Calculated properties

formula  space group  system  functional  remark  result  experiment
orthorhombic yttrium barium copper oxide (Ba2YCu3O7)  Pmmm  -  r2SCAN meta-GGA  -  density ρ 6.43 g/cm3; formation energy ΔEcp relative to the most competing phases 9 meV atom⁻¹; energy of cohesion 5.12 eV per atom; D(EF) 0.19 per eV per atom  density = 6.383 g/cm³ (X-ray density)
hexagonal SrGaSi  P-6m2  -  r2SCAN+rVV10  -  density ρ 4.35 g/cm3; formation energy ΔEcp relative to the most competing phases -7 meV atom⁻¹; energy of cohesion 3.83 eV per atom; D(EF) 0.32 per eV per atom  -
chalcopyrite lithium gallium selenide  -  -  DFT-LDA  -  Debye temperature ΘD from the average sound velocity 238.3 K  -
HfTi2C3  P-3m1  -  AM05  -  atomic volume 10.7 Å^3/atom  -
Heusler NbRu2Al  -  under 12 GPa pressure  PET-OMAD-S (machine-learned potential)  -  atomic volume 13.7 Å^3/atom  NbRu2Al (Fm-3m) at ambient pressure: volume = 14.43 Å³/atom (diffraction)
orthorhombic Cs2Pb2O3  Pmmn  -  r2SCAN+rVV10  -  atomic volume 26.2 Å^3/atom  -
layered Li2MnO3  -  -  r2SCAN+U  -  shear modulus G 91.3 GPa; Young's modulus of elasticity 221 GPa  -
tetragonal MgAgGe  P4/nmm  -  phonons alone in r2SCAN, at 300 K  -  electron MFP at 300 K from r²SCAN 11.4 nm  -
tetragonal Hf2Pt2Au  P4/mbm  -  DFT (PBE)  -  density ρ 16.63 g/cm3; formation energy ΔEcp relative to the most competing phases 44 meV atom⁻¹; energy of cohesion 6.29 eV per atom; D(EF) 0.60 per eV per atom  -
cubic TaAu  Pm-3m  -  PET-OMAD-S (machine-learned potential)  -  ΔE_mix vs. Im-3m Ta and Im-3m Au 125.0 meV atom⁻¹  -
trigonal MgCdZnS3  P3m1  -  PET-OMAD-S (machine-learned potential)  -  VRH shear modulus G 20.20 GPa; E_VRH 54.67 GPa; c11 92.55 GPa; c12 45.82 GPa; c13 43.35 GPa; c33 110.2 GPa  -
orthorhombic WFeAl4  F222  transition: Curie  PBE linear response, Monte Carlo  -  TC from linear-response Jij 779 K  -
rhombohedral Co3MnO6  R3  -  r2SCAN+U  -  atomic volume 9.1 Å^3/atom  -
orthorhombic ScIrGe2  Pnma  -  r2SCAN meta-GGA  -  magnetic moment 0.00 μ_B/atom  -
monoclinic Li3LuO3  P21/c  -  HSEsol  -  theoretical energy gap 6.38 eV  -
orthorhombic RbLiCu2Br4  I222  -  r2SCAN+rVV10  -  pressure derivative of the average refractive index (dn/dP) 61.79 10⁻³ per GPa; highest photoelastic stress coefficient 59 per TPa; maximum acousto-optic figure of merit M2 for longitudinal waves 97.22 10⁻¹⁵ s³/kg; maximum Brillouin figure of merit n⁷p²/(ρv) 862.6 10⁻⁹ m² s/kg  -
monoclinic CdMnSi2O6  C2  -  r2SCAN+U  -  maximum local magnetic moment 4.25 μB; magnetization 0.00 T; E(lowest non-FM order) − E(FM) -12 meV per magnetic atom  -
MnP-type PtGe  Pnma  -  DFT (PBEsol)  -  bulk elastic modulus 168 GPa  -
hexagonal Sc2TlN  P63/mmc  -  r2SCAN meta-GGA  -  bulk resistivity at room temperature 21.7 μΩ-cm  -
NaZnP  P4/nmm  -  HSE06 hybrid DFT  -  theoretical energy gap 1.73 eV  -
tetragonal Be3(SO4)2Cl2  I-4  -  HSE06 hybrid DFT  -  theoretical smallest valence-to-conduction band separation at the same k-point 8.24 eV; density ρ 2.34 g/cm3; formation energy ΔEcp relative to the most competing phases 41 meV atom⁻¹  -
Au(AsF6)F2  P-1  -  r2SCAN+D4  -  theoretical energy gap 2.70 eV  -
tetragonal BAl2AsSb2  I-4m2  -  DFT (PBEsol)  -  density ρ 4.563 g/cm3; mean nearest-neighbour (NN) spacing 2.406 Å; a 4.001 Å; c lattice constant 17.43 Å; ⟨dNN⟩ (B site, 4-fold coordination) 2.357 Å  -
hexagonal BaMg2Al3  P6/mmm  wavelength: 250, thickness: 10  PBEsol, from the optical spectrum  -  Drude plasma frequency 5.24 eV  -
trigonal BaMg2Sb2  P-3m1  -  mBJ  -  theoretical Eg^dir 2.045 eV  -
ZnF2  I4/m  temperature: 300  r2SCAN meta-GGA  -  lattice contribution to the thermal conductivity at 300 K, maximized over direction (Boltzmann equation, r2SCAN functional) 7.79 W/mK; lattice thermal conductivity along the least conductive direction at 300 K (r2SCAN) 2.92 W/mK; ratio of the largest to the smallest principal lattice thermal conductivity at 300 K calculated with r2SCAN 2.7; κL (avg., isotopically pure, 300 K, r2SCAN-BTE) 4.57 W/mK; average phonon linewidth-to-frequency ratio at 300 K from the Boltzmann transport equation with r2SCAN 3.8 %; cutoff MFP giving half of the total lattice thermal conductivity at 300 K by the BTE with the r2SCAN meta-GGA 26.0 nm  -
schafarzikite-type MgSb2O4  -  -  r2SCAN meta-GGA  -  ion-clamped dielectric constant (r²SCAN) 4.21  -
orthorhombic SiBr2F2  Fdd2  -  rev-vdW-DF2  -  density ρ 2.85 g/cm3; formation energy ΔEcp relative to the most competing phases 30 meV atom⁻¹  -
BiSbTe3  -  freestanding sheet  HSEsol  -  theoretical energy gap 1.17 eV  -
hexagonal CaCuP  P63/mmc  -  PBE+D3(BJ)  doubtful  electronic density of states near the Fermi level (within about 0.2 eV) 0.101 states/eV per atom  -
half-Heusler LiZnAs  F-43m  -  PET-OMat-S (machine-learned potential)  -  atomic volume 17.7 Å^3/atom  -
CsRbBr2  P4/mmm  -  DFT (PBE)  -  atomic volume 47.2 Å^3/atom  -